DFT results

Formula & Space group & Case & Method & Remark & Result & measured \\
\hline
AgTi & No. 129 & - & PW91 & - & density of states within about 0.2 eV of the Fermi level 0.582 states/eV per atom; mean Fermi velocity 3.855 10⁵ m/s & - \\
Cl$_4$Nb$_2$Se$_3$ & No. 1 & - & r²SCAN+rVV10 & - & net moment 0.0 μB/atom & - \\
N$_2$SrTi & No. 122 & - & DFT-HSE06 & - & computed least direct gap 3.63 eV & N2SrTi (P4/nmm): band gap 1.63 eV (polycrystal, optical absorption edge) \\
TcTi$_4$ & No. 87 & - & DFT-r2SCAN & - & density 5.88 g/cm³; energy above competing phases 10 meV/atom; cohesive energy 5.25 eV/atom; states at Fermi level 1.28 per eV per atom & - \\
BaF$_6$Pb$_2$ & No. 139 & - & r²SCAN, of the electrons alone, at long wavelengths & - & refractive index 1.687; birefringence 0.019 & - \\
AgZn & Fd-3m & on the lattice of LiZn & DFT (LDA) & - & density of states within about 0.2 eV of the Fermi level 0.220 states/eV per atom; mean Fermi velocity 14.88 10⁵ m/s & - \\
zinc blende CdS & - & under biaxial strain of +2.25% in the (110) plane & DFT (LDA) & - & computed smallest direct gap 0.770 eV & unstrained CdS (sphalerite, F-43m): band gap 2.4 eV \\
Au$_5$Cd & No. 189 & - & DFT-r2SCAN & - & energy of formation -0.1 eV/atom & - \\
AuBaBiTl$_2$ & No. 63 & - & DFT-r2SCAN & - & density 9.86 g/cm³; energy above competing phases 96 meV/atom; cohesive energy 2.85 eV/atom; states at Fermi level 0.48 per eV per atom & - \\
Cl$_2$In$_4$Se & No. 9 & - & r²SCAN+rVV10 & - & energy of formation -0.7 eV/atom & - \\
zinc blende InP & No. 216 & under uniaxial strain of -2% in the [111] direction & DFT-HSE06 & - & computed smallest direct gap 1.272 eV & unstrained InP (zinc-blende, F-43m): band gap 1.29 eV \\
CaHf$_2$Se$_4$ & No. 10 & - & r²SCAN+rVV10 & - & least plasma energy over polarisations 1.88 eV; share of sunlight that a flat surface absorbs 59 %; plasmonic quality −ε1/ε2 at 633 nm 0.00; reflectance at 633 nm 16 %; transmittance of daylight through a film 200 nm thick 7 %; contrast of the reflectance between polarisations at 633 nm 22 points & - \\
vacancy-ordered double perovskite Cs$_2$HfI$_6$ & - & - & derived from perturbation theory for the dielectric response (r²SCAN) & - & largest principal refractive index 2.01; largest principal Born charge of Hf 4.66 e & - \\
Co$_2$NaNiO$_6$ & No. 12 & double counting: following, kelvin: 600 & PBEsol+DMFT at 600 K & - & magnetic ions' share of the states at the poorer edge of the gap by DMFT, taken as 0 if there is no gap or a wide band sets it 0.0 % & - \\
CrGeTe3 & R-3 & - & r²SCAN+rVV10 & - & volume 28 Å³/atom & volume 27.36 Å³/atom (270 K, diffraction) \\
half-Heusler TaCoSn & F-43m & - & DFT-r2SCAN & - & net moment 0.0 μB/atom & - \\
HgTe & No. 216 & pressure: 2 GPa & DFT-PBEsol & without LO-TO splitting & top optical phonon 122 cm-1 & HgTe (zinc blende, F-43m): highest zone-centre phonon 116 cm⁻¹ (film, 1.5 K, resonant Raman scattering) \\
Cu$_2$Na$_2$Te$_3$Zn & No. 186 & - & DFT-HSE06 & - & computed least direct gap 1.23 eV & - \\
Co$_2$FeMg & No. 225 & - & DFT-r2SCAN & - & density 6.75 g/cm³; energy above competing phases 202 meV/atom; cohesive energy 3.87 eV/atom; states at Fermi level 0.84 per eV per atom & - \\
Ti2In & I4/mmm & - & DFT-PBEsol & - & elastic constant C44 75.56 GPa & - \\
layered LiNbO$_2$ & - & - & r²SCAN+D4 & - & density 5.79 g/cm³; energy above competing phases -121 meV/atom & - \\
HgBrCl & Pnma & - & r²SCAN+rVV10 & - & net moment 0.0 μB/atom & - \\
RbKLuF5 & C2/m & - & r²SCAN+rVV10 & - & volume 17 Å³/atom & - \\
ordered Sc$_{0.6}$Al$_{0.4}$N & No. 12 & (100) surface plane, thickness t = 17.6 Å & DFT-PBEsol & - & surface ionization energy 4.1 eV & - \\